{"formula": "ZrPd2Ge", "sg": "Cmcm, No. 63", "xc": "DFT (r2SCAN)", "formation energy [eV per atom]": -0.76}
{"formula": "IrSrBa2", "sg": "Cmmm, No. 65", "xc": "r²SCAN+rVV10", "formation energy [eV per atom]": -0.13}
{"formula": "RhGa7Cu8O16", "sg": "P1, No. 1", "xc": "DFT (r2SCAN)", "formation energy [eV per atom]": -1.22}
{"formula": "Hf2Ru5OsAl4", "sg": "P-3m1", "xc": "DFT (r2SCAN)", "formation energy [eV per atom]": -0.72}
{"formula": "Rb4H2ClF", "sg": "P2/m, No. 10", "xc": "r²SCAN+rVV10", "formation energy [eV per atom]": -1.40}
{"formula": "Hg2GeSnBi4", "sg": "I-4", "xc": "DFT (LDA)", "remark": "doubtful: it includes the strain energy of another functional's geometry", "formation energy [eV per atom]": 0.18}
{"formula": "ordered Mo0.5W0.5Rh2Cu", "sg": "Cmmm, No. 65", "xc": "vdW-DF3-opt1", "formation energy [eV per atom]": -0.15}
{"formula": "Bi2Ge3Se6", "sg": "R-3m, No. 166", "xc": "rev-vdW-DF2", "formation energy [eV per atom]": -0.30}
{"formula": "ZnTi", "sg": "Fd-3m, No. 227", "xc": "DFT (r2SCAN)", "formation energy [eV per atom]": -0.17}
{"formula": "ordered K0.5Na0.5O2", "sg": "P2/c, No. 13", "xc": "DFT (r2SCAN)", "formation energy [eV per atom]": -0.88}
{"formula": "La6C2SnSb", "sg": "Fm-3m", "xc": "AM05", "formation energy [eV per atom]": -0.52}
{"formula": "ordered ScSb0.5As0.5", "sg": "P4/nmm, No. 129", "xc": "DFT (r2SCAN)", "formation energy [eV per atom]": -1.32}
{"formula": "wurtzite-stannite HgCu2SiS4", "xc": "DFT (PBEsol)", "formation energy [eV per atom]": -0.44}
{"formula": "Mg3SSe2", "sg": "Immm, No. 71", "xc": "PET-OMAD-S (machine-learned potential)", "formation energy [eV per atom]": -1.33}
{"formula": "tellurantimony (Sb2Te3)", "observed": "formation enthalpy = -58.9 kJ/mol (at 298 K, by electromotive force measurements)", "xc": "r²SCAN+D4", "formation energy [eV per atom]": -0.13}
{"formula": "BAl4PSb4", "sg": "R3m, No. 160", "xc": "DFT (PBEsol)", "formation energy [eV per atom]": 0.03}
{"formula": "Be3Mn", "sg": "P-4m2, No. 115", "xc": "DFT (r2SCAN)", "formation energy [eV per atom]": -0.15}
{"formula": "Y5Ge3", "sg": "P63/mcm, No. 193", "observed": "formation enthalpy = -718.4 kJ/mol (298.15 K)", "xc": "DFT (r2SCAN)", "formation energy [eV per atom]": -0.95}
{"formula": "Ca8IrIn2", "sg": "C2/m", "xc": "DFT (r2SCAN)", "formation energy [eV per atom]": -0.35}
{"formula": "Mn3Li8Si4O15", "sg": "C2, No. 5", "xc": "r²SCAN+U", "formation energy [eV per atom]": -2.65}
{"formula": "Zn3Be2Se3TeS", "sg": "Cm, No. 8", "xc": "DFT (PBEsol)", "formation energy [eV per atom]": -0.67}
{"formula": "RhCaS3", "sg": "Cmcm, No. 63", "xc": "DFT (PBEsol)", "formation energy [eV per atom]": -1.03}
{"formula": "Y2Pd12BiP", "sg": "I4/mmm", "xc": "DFT (r2SCAN)", "formation energy [eV per atom]": -0.51}
{"formula": "Au8Ca3Sb", "sg": "R3m, No. 160", "xc": "DFT (r2SCAN)", "formation energy [eV per atom]": -0.56}
{"formula": "KTlCoCl4", "sg": "P21/m", "xc": "r²SCAN+U+rVV10", "formation energy [eV per atom]": -1.43}
{"formula": "AgZnInTe3", "sg": "C2221", "xc": "r²SCAN+rVV10", "formation energy [eV per atom]": -0.39}
{"formula": "IrRuBaAs2", "sg": "I-4m2, No. 119", "xc": "DFT (r2SCAN)", "formation energy [eV per atom]": -0.82}
{"formula": "BiSn", "sg": "Imm2, No. 44", "xc": "r²SCAN+rVV10", "formation energy [eV per atom]": 0.09}
{"formula": "K2Hg3Sn2S8", "sg": "Aea2", "xc": "BLYP", "formation energy [eV per atom]": -0.49}
{"formula": "HfGa3Se3S2", "sg": "P3m1, No. 156", "xc": "DFT (r2SCAN)", "formation energy [eV per atom]": -1.06}
{"formula": "Cu2YLaO2Te2", "sg": "P4mm, No. 99", "xc": "DFT (PBEsol)", "formation energy [eV per atom]": -1.88}
{"formula": "ordered In0.5Al0.5Se", "sg": "Pnma, No. 62", "xc": "r²SCAN+rVV10", "formation energy [eV per atom]": -0.72}